Crystal, Space group, System, Functional, Remark, Result, expt.
NaBa4Al2B8O18Cl3, P42nm, -, r2SCAN meta-GGA, -, E_f -2.92 eV per atom, -
VPSe, Immm, +2.25% biaxial strain in the (001) plane, HSE06 hybrid DFT, -, net magnetic moment μ 0.30 μB per atom, -
La4RuGa2, P1, -, r2SCAN meta-GGA, -, electronic DOS in a window of about ±0.4 eV centered on the Fermi energy 0.786 states/eV per atom, -
orthorhombic NaAlF4(010) on trigonal CaSb2O6(10-12), -, -, r²SCAN+rVV10 with HSE06 band edges, -, E_v(film) - E_v(substrate) -1.44 eV; E_c(film) - E_c(substrate) 3.05 eV, -
Li2BaSnSe4, I-42m, -, r²SCAN+rVV10, -, E_f -1.36 eV per atom, -
ZnCd5Se6, C2, -, HSE06 hybrid DFT, -, calculated energy band gap 0.89 eV, -
Ca3Sn2S7, P6_3, at 300 K, r²SCAN+rVV10, -, lattice thermal conductivity κ_L of an individual 100 nm crystallite along the a axis 1.1 W m-1 K-1; lattice thermal conductivity along the b axis within a single 100 nm grain 1.1 W m-1 K-1; intragrain lattice thermal conductivity along c for a grain size of 100 nm 3.2 W m-1 K-1, -
fcc Al(111)/cubic RbBr(100) junction, -, -, r²SCAN+rVV10, -, shortest interatomic distance across the interface 3.36 angstrom; interfacial dipole 0.762 eV, -
Ba2In2O5, P4/mmm, -, SCAN+rVV10, -, average volume per atom 16.3 Å3/atom, Ba2In2O5 (Ima2): volume = 16.97 Å³/atom (diffraction)
CaRh2Ge2, I4/mmm, -, r2SCAN meta-GGA, -, ∂P_a/∂T at constant strain at 300 K 3.6 MPa/K; temperature derivative of thermal pressure in the b direction at 300 K 3.6 MPa/K; compressive thermal stress along c per unit temperature rise in a fixed cell at 300 K 3.3 MPa/K, -
BaMgAg2Zn, Imm2, -, r2SCAN meta-GGA, -, main component V_zz of the EFG tensor at Ba 1.54 ×10²¹ V/m²; η of the EFG at Ba 0.19; size of the Ba NMR quadrupolar coupling C_Q 8.81 MHz; Ba NQR frequency ν_NQR (highest line) 4.43 MHz; main component V_zz of the EFG tensor at Mg -0.58 ×10²¹ V/m²; η of the EFG at Mg 0.26, -
YIn3S6, P21/m, interstitial S, r²SCAN with HSE06 band edges, -, ZPL (h⁺ capture at q = +1) 1.01 eV; reorganization energy for hole capture by the q = +1 defect 0.89 eV, -
Cs2SeF2Cl4, I4/mmm, +2.25% uniaxial strain along [110], r2SCAN meta-GGA, without LO-TO splitting, ω_max(Γ) 452 cm-1, -
Gd3AsS5Cl2, Cc, -, r2SCAN meta-GGA, -, average net Bader charge per Gd atom 2.00 e; average net Bader charge per As atom 0.82 e; average net Bader charge per S atom -1.06 e; average net Bader charge per Cl atom -0.75 e, -
PbReO4I, Pmn2_1, -, r²SCAN with spin–orbit coupling, -, energy separation of the spin-split valence bands 8 meV; valence-band spin-splitting strength α_v 0.16 eV Å; spin-orbit-induced spin splitting in the conduction band 510 meV, -
ordered RbBeBr0.5Cl2.5, Cm, -, GW (G0W0 from HSE06), -, calculated energy band gap 7.91 eV, -
CaSO4, I41/amd, -, r²SCAN shifted to the HSE06 gap, -, refractive index perpendicular to the c axis at 589 nm 1.63; index of refraction along c at a wavelength of 589 nm 1.68, "CaSO4 (P6222): refractive index = 1.505 (at 589 nm, in the basal plane, uniaxial form); CaSO4 (γ (soluble anhydrite), P6222): refractive index = 1.546 (at 589 nm, along c)"
cubic PbSe(100) on orthorhombic BaTiO3(100), -, -, r²SCAN+rVV10 with HSE06 band edges, -, E_v(film) - E_v(substrate) 2.75 eV, -
NdMgPO, R-3m, -, DFT (PBEsol), -, a-axis lattice constant 4.047 angstrom; c 30.90 angstrom; ρ_calc 4.898 g cm⁻³; mean NN distance 2.384 angstrom, -
La6As3Te2Se, C2/m, -, r²SCAN+rVV10, -, ε′(633 nm) 6.5; imaginary relative permittivity (2nk) at 633 nm 1.4, -
delafossite CuGaO2, R-3m, -, DFT (PBEsol), -, lowest zone-center optical phonon frequency (negative if imaginary) 130.5 cm-1; mean electronic dielectric constant ε_∞ 6.044; n_∞ (orientational average) 2.458; double refraction (n_e − n_o) -0.305, -
ZrPt5Ga, P4/mmm, -, r2SCAN meta-GGA, -, E_f -0.91 eV per atom, -
NaFe(SO4)F·2H2O, P21/m, -, r²SCAN+U, -, Curie-Weiss temperature θ_CW -45 K, -
C16H26O2S2, P-1, -, HSE06 hybrid DFT, -, calculated E_g (direct) 4.66 eV; calculated energy gap including spin-orbit interaction 4.64 eV, -